DFT results

In experiments on undoped Cu2CdSiS4 (Pmn21), the band gap is 2.52 eV (powder, UV/Vis/NIR diffuse reflectance). Calculations on Bi substituting for Cd in Cu2CdSiS4 [I-42m] (1 in 5) with LDA (remark: doubtful) yield a theoretical max. energy gap near EF of 0.842 eV.